Measurements on MgBe2N2 (P-3m1) at ambient pressure find a volume of 7.70 Å³/atom (diffraction). At the PET-MAD-S 1.6 (machine-learned potential) level, MgBe₂N₂ (P-3m1, No. 164) (at 4.5 GPa) shows a V/N of 7 Å³ per atom. According to DFT (PBEsol), Fe₂SeS₃ (Pm, No. 6) has a D_calc of 5.772 g/cm^3, an average nearest-neighbor distance ⟨dNN⟩ of 2.218 Å, a mean nearest-neighbour (NN) distance of sulfur for a coordination number of 4 of 2.254 Å and a mean nearest-neighbour (NN) distance of selenium for a coordination number of 4 of 2.306 Å. At the hybrid DFT (HSE06) level, KAgV2O6 (C2/c) shows a calculated lowest direct bandgap of 3.48 eV. At the PET-MAD-S 1.6+D3(BJ) (machine-learned potential) level, zinc-blende ZnO (-2% biaxial strain in the (111) plane) shows a strain energy per atom of 7.531 meV/atom and a mean biaxial stress (tension positive) of -5.070 GPa. According to r2SCAN+rVV10, emplectite (BiCuS₂) has a total magnetic moment per atom of 0.0 μ_B/atom. At the r2SCAN+U+rVV10 level, NaMnBr₃ (R3c, No. 161) shows a D_calc of 3.94 g/cm^3 and an E_hull (compound itself excluded from the hull) of 41 meV/atom. According to hybrid DFT (HSE06), AgInAl2Te5 (P1) has a formation energy from the elements of -0.5 eV/atom. According to DFT (r2SCAN), LaCoRu2B2 (Cmmm) has a calculated energy gap of 0.0 eV. At the DFT (LDA) level, rutile SnO2 (P42/mnm) (-0.8% biaxial strain in the (001) plane) shows a directionally averaged hole effective mass (harmonic mean) of 1.428 m0, a strain energy per atom of 1.510 meV/atom and a mean biaxial stress (tension positive) of -2.608 GPa. In the lab, FeAsSe (arsenopyrite type, P21/c) shows a density of 7.24 g/cm³ (298 K, X-ray density). According to DFT (r2SCAN), FeAsSe (P2₁2₁2₁, No. 19) has a D_calc of 7.17 g/cm^3, a cohesive energy (E_coh) of 3.57 eV/atom and an electronic density of states at the Fermi level N(EF) of 0.13 per eV per atom. Experimentally, CoAs2 (P21/c) has a density of 7.2 g/cm³. According to DFT (r2SCAN), clinosafflorite (CoAs₂) has a D_calc of 7.54 g/cm^3, an E_hull (compound itself excluded from the hull) of -24 meV/atom and a cohesive energy (E_coh) of 3.77 eV/atom. According to r2SCAN+U, Sr₃FeSbO₇ (I4mm, No. 107) has a V/N of 14 Å³ per atom. At the DFT (r2SCAN) level, Pb₂LuSbO₆ (Fm-3m, No. 225) shows a V/N of 14 Å³ per atom. At the r2SCAN+D4 level, As₅N₂S₈Cl₅ (P1, No. 1) shows a calculated lowest direct bandgap of 1.38 eV. At the r2SCAN+rVV10 level, CaNiN (P4₂/mmc, No. 131) shows a formation energy from the elements of -0.8 eV/atom. At the DFT (r2SCAN) level, Cs2AgMnCl5 (Pmn21) shows a V/N of 32 Å³ per atom. In the lab, V2O5 (Pmmn) shows a surface electron affinity of 6.46 eV. According to HSEsol, a freestanding sheet of β-V₂O₅ (2 layers) has a conduction band minimum below the vacuum level of 7.0 eV. In experiments on LaCu2 (P6/mmm) at ambient pressure, a = 4.346, c = 3.82 Å (300 K, powder X-ray diffraction). At the DFT (PBEsol) level, LaCu₂ (P6/mmm, No. 191) (at 10 GPa) shows an a of 4.193 Å, a unit-cell parameter c of 3.482 Å, a D_calc of 8.330 g/cm^3, an average nearest-neighbor distance ⟨dNN⟩ of 2.608 Å, a shortest Cu nearest-neighbour distance of 2.421 Å and a longest Cu–neighbour distance in the first coordination sphere of 2.421 Å. At the PET-MAD-S 1.6 (machine-learned potential) level, ZrTaS₂Se₂ (Pm, No. 6) (remark: doubtful: it includes the strain energy of another functional's geometry) shows a formation energy from the elements of -1.3 eV/atom. At the DFT (r2SCAN) level, CsAg₃S₈ (R-3m, No. 166) shows a D_calc of 3.48 g/cm^3, an E_hull (compound itself excluded from the hull) of 135 meV/atom and a cohesive energy (E_coh) of 2.89 eV/atom. At the r2SCAN+rVV10 level, BaZrSe₃ (Pnma, No. 62) shows a bulk elastic modulus of 65 GPa. At the r2SCAN+U level, Ni₂CrO₅ (I4₁/amd, No. 141) shows a max. AM spin splitting of 0.29 eV, an average altermagnetic spin splitting of 0.065 eV and an energy by which the lowest altermagnetic ordering is favored over its best non-AM competitor of 32.3 meV per magnetic atom. At the r2SCAN+U level, gamma-LiFeO₂ shows an elastic shear modulus of 90 GPa and a Young's modulus of 223 GPa. Measurements on KAgSe (P4/nmm) find a volume of 25.84 Å³/atom (diffraction). At the r2SCAN+rVV10 level, KAgSe (P4/nmm) shows a V/N of 25 Å³ per atom.